First-principles data

r²SCAN run on orthorhombic Zr6Fe2Au (#71) finished: E_form = -0.11 eV/atom
r²SCAN+rVV10 run on orthorhombic C8H24AuIP2 (#63) finished: E_form = -0.19 eV/atom
r²SCAN+rVV10 run on orthorhombic La3GeP (#59) finished: E_form = -1.13 eV/atom
GGA-PBEsol run on rhombohedral Mg4Pt2PdAg (#166) finished: E_form = -0.65 eV/atom
r²SCAN+rVV10 run on hexagonal La2O2S (#164) finished: E_form = -3.50 eV/atom [measured: formation enthalpy = -1724 kJ/mol (powder, average of compiled experimental values)]
r²SCAN-L run on alpha-Nb2C (#62) finished: E_form = -0.55 eV/atom [measured: Nb2C (α, orthorhombic): formation enthalpy = -191.5 kJ/mol]
PET-OMat-S (machine-learned potential) run on cubic Laves phase UIr2 finished: E_form = -0.60 eV/atom
r²SCAN+rVV10 run on orthorhombic CuHfSnO5 (#19) finished: E_form = -2.22 eV/atom
r²SCAN run on trigonal CaCeCu2Si2 (#164) finished: E_form = -0.56 eV/atom
r²SCAN run on orthorhombic Ge2As2S7 (#33) finished: E_form = -0.29 eV/atom
r²SCAN+rVV10 run on orthorhombic BaCu2O4 (#69) finished: E_form = -1.47 eV/atom
r²SCAN run on rhombohedral YTaC2 (#166) finished: E_form = -0.63 eV/atom
MACE-MPA-0 (machine-learned potential) run on monoclinic RbNaZnTe2 (#15) finished: E_form = -0.81 eV/atom
optB86b-vdW run on orthorhombic TiCoAl (#63) (remark: doubtful: it includes the strain energy of another functional's geometry) finished: E_form = -0.50 eV/atom
LAK run on hexagonal NaC (#187) (remark: doubtful: it includes the strain energy of another functional's geometry) finished: E_form = 2.31 eV/atom [measured: NaC (I41/acd): formation enthalpy = 8.59 kJ/mol (at 298 K, from a table of selected values)]
r²SCAN run on monoclinic Ac5Ta2O12 (#12) finished: E_form = -3.52 eV/atom